At the r²SCAN level, SrCuIn2 (space group Cmcm) shows an energy above hull (E_hull) of 75 meV per atom, a cohesive energy (E_coh) of 3.01 eV/atom, an electronic density of states at the Fermi level N(E_F) of 0.37 per eV per atom, a Sommerfeld parameter γ from the bare DOS at E_F of 3.52 mJ/(mol K²) and a density of 6.42 g/cc.
At the r²SCAN level, Mg2SnGeN4 (space group Pmn21, #31) shows a Cv (T = 50 K) of 14.4 J/(mol K), a Cv (T = 100 K) of 46.4 J/(mol K), a Cv (T = 200 K) of 104.0 J/(mol K), a Cv (T = 298 K) of 140.8 J/(mol K), a Cv (T = 600 K) of 180.8 J/(mol K) and a Cv (T = 1000 K) of 192.0 J/(mol K).
According to r²SCAN, Li2TeO4 (space group P4122, #91) has a Cv (T = 50 K) of 11.9 J/(mol K), a Cv (T = 100 K) of 39.9 J/(mol K), a Cv (T = 200 K) of 93.8 J/(mol K), a Cv (T = 298 K) of 125.3 J/(mol K), a Cv (T = 600 K) of 158.9 J/(mol K) and a Cv (T = 1000 K) of 168.7 J/(mol K).
At the r2SCAN+rVV10 level, amorphous Ga42Si30W20In8 oxide (remark: a learned potential made the glass; the cells have voids) shows a S_vib at T = 300 K of 2.27 k_B per atom and a vibrational zero-point energy of 81.9 meV per atom.
At the r²SCAN level, Nb14VRu (space group P4/mmm) shows an energy above hull (E_hull) of 17 meV per atom, a cohesive energy (E_coh) of 6.38 eV/atom, an electronic density of states at the Fermi level N(E_F) of 1.09 per eV per atom, a Sommerfeld parameter γ from the bare DOS at E_F of 41.0 mJ/(mol K²) and a density of 8.65 g/cc.
At the r2SCAN+rVV10 level, amorphous Ge33S30Se29Si8 (remark: a learned potential made the glass) shows a S_vib at T = 300 K of 4.15 k_B per atom and a vibrational zero-point energy of 36.4 meV per atom.
At the r²SCAN level, VIrPtZn (space group P4mm) shows an energy above hull (E_hull) of 47 meV per atom, a cohesive energy (E_coh) of 5.31 eV/atom, an electronic density of states at the Fermi level N(E_F) of 0.37 per eV per atom, a Sommerfeld parameter γ from the bare DOS at E_F of 3.48 mJ/(mol K²), a density of 14.92 g/cc and a formation energy per atom including spin-orbit coupling of -0.557 eV/atom.
According to r²SCAN, Ru2AlGe (space group Pmma) has an energy above hull (E_hull) of 6 meV per atom, a cohesive energy (E_coh) of 5.53 eV/atom, an electronic density of states at the Fermi level N(E_F) of 0.49 per eV per atom, a Sommerfeld parameter γ from the bare DOS at E_F of 4.64 mJ/(mol K²) and a density of 9.37 g/cc.
According to r²SCAN, La3Pt2Au3 (space group Cmcm, #63) has an energy above hull (E_hull) of 15 meV per atom, a cohesive energy (E_coh) of 5.20 eV/atom, an electronic density of states at the Fermi level N(E_F) of 0.49 per eV per atom, a Sommerfeld parameter γ from the bare DOS at E_F of 9.20 mJ/(mol K²), a density of 12 g/cc and a formation energy per atom including spin-orbit coupling of -1.011 eV/atom.
According to r²SCAN, amorphous Fe68B16Nb16 (remark: a learned potential made the glass) has a S_vib at T = 300 K of 3.24 k_B per atom and a vibrational zero-point energy of 45.0 meV per atom.
According to PBEsol+DMFT, a (111) film of VRu3 (about 9 Å thick, with Zn for the outermost Ru) has a γ of 10.028 mJ/(mol K²).
At the r2SCAN+rVV10 level, Ca5Se4S (space group Immm, #71) shows a S_vib(50 K) of 26 J/(mol K), a S_vib(100 K) of 104 J/(mol K), a S_vib(200 K) of 238 J/(mol K), a S_vib(298 K) of 330 J/(mol K), a S_vib(600 K) of 499 J/(mol K) and a S_vib(1000 K) of 625 J/(mol K).
According to r²SCAN, Y5Pt2Ag (space group I4/mcm, #140) has an energy above hull (E_hull) of 26 meV per atom, a cohesive energy (E_coh) of 5.16 eV/atom, an electronic density of states at the Fermi level N(E_F) of 0.87 per eV per atom, a Sommerfeld parameter γ from the bare DOS at E_F of 16.40 mJ/(mol K²), a density of 7.72 g/cc and a formation energy per atom including spin-orbit coupling of -0.801 eV/atom.
According to r2SCAN, harmonic, BaCu2Te2 (space group Pnma) has a harmonic vibrational entropy at 298 K from r2SCAN of 230.5 J/(mol K), a maximum Γ-point phonon frequency ω_max (r²SCAN, no non-analytic term correction) of 165 1/cm, a frequency of the most unstable phonon mode from r2SCAN (negative, or 0 if all modes are stable) of 0 1/cm, a lowest zone-center optical phonon frequency from r2SCAN (imaginary modes shown as negative) of 19 1/cm, a r²SCAN mean phonon frequency of 98 1/cm and a zero-point energy (r2SCAN) of 18.3 meV per atom.
At the r²SCAN level, NbVMo2 (space group Pmma, #51) shows an energy above hull (E_hull) of 27 meV per atom, a cohesive energy (E_coh) of 5.69 eV/atom, an electronic density of states at the Fermi level N(E_F) of 0.62 per eV per atom, a Sommerfeld parameter γ from the bare DOS at E_F of 5.84 mJ/(mol K²) and a density of 8.98 g/cc.
At the r²SCAN level, BaCuIn6 (space group P4/mmm) shows an energy above hull (E_hull) of 26 meV per atom, a cohesive energy (E_coh) of 2.86 eV/atom, an electronic density of states at the Fermi level N(E_F) of 0.24 per eV per atom, a Sommerfeld parameter γ from the bare DOS at E_F of 4.64 mJ/(mol K²) and a density of 6.98 g/cc.
At the r²SCAN level, LiGd3S4 (space group Pm-3m, #221) shows an energy above hull (E_hull) of 0.0 meV per atom, a cohesive energy (E_coh) of 5.38 eV/atom, an electronic density of states at the Fermi level N(E_F) of 0.28 per eV per atom, a Sommerfeld parameter γ from the bare DOS at E_F of 5.20 mJ/(mol K²) and a density of 5.89 g/cc.
According to r2SCAN+rVV10, InSn2Bi (space group R3m, #160) has an energy above hull (E_hull) of 127 meV per atom, a cohesive energy (E_coh) of 2.92 eV/atom, an electronic density of states at the Fermi level N(E_F) of 0.44 per eV per atom, a Sommerfeld parameter γ from the bare DOS at E_F of 4.20 mJ/(mol K²), a density of 7.67 g/cc and a formation energy per atom including spin-orbit coupling of 0.113 eV/atom.
According to PBEsol+DMFT, Mo3Co (space group Pm-3n, #223) has a γ of 19.252 mJ/(mol K²).
At the PBEsol+DMFT level, Ti3PtB4 (space group Pmmm, #47) shows a γ of 5.768 mJ/(mol K²).
According to PBEsol+DMFT, Mo2CuAl3 (space group P63/mmc) has a γ of 9.114 mJ/(mol K²).
According to r²SCAN, TaRhGe (space group Pnma, #62) has a S_vib(50 K) of 8.7 J/(mol K), a S_vib(100 K) of 31.5 J/(mol K), a S_vib(200 K) of 70.8 J/(mol K), a S_vib(298 K) of 97.8 J/(mol K), a S_vib(600 K) of 148.2 J/(mol K) and a S_vib(1000 K) of 186.0 J/(mol K).
According to r²SCAN, Ti6Rh2N (space group P21/c, #14) has an energy above hull (E_hull) of 120 meV per atom, a cohesive energy (E_coh) of 5.67 eV/atom, an electronic density of states at the Fermi level N(E_F) of 0.85 per eV per atom, a Sommerfeld parameter γ from the bare DOS at E_F of 18.09 mJ/(mol K²) and a density of 6.29 g/cc.
Measurements on ZnIn2Te4 (I-4) find a highest zone-centre phonon of 171 cm⁻¹ (far-infrared reflectivity). At the r2SCAN, harmonic level, ZnIn2Te4 (space group I-4) shows a harmonic vibrational entropy at 298 K from r2SCAN of 314.3 J/(mol K), a maximum Γ-point phonon frequency ω_max (r²SCAN, no non-analytic term correction) of 177 1/cm, a frequency of the most unstable phonon mode from r2SCAN (negative, or 0 if all modes are stable) of 0 1/cm, a lowest zone-center optical phonon frequency from r2SCAN (imaginary modes shown as negative) of 52 1/cm, a r²SCAN mean phonon frequency of 110 1/cm and a zero-point energy (r2SCAN) of 20.4 meV per atom.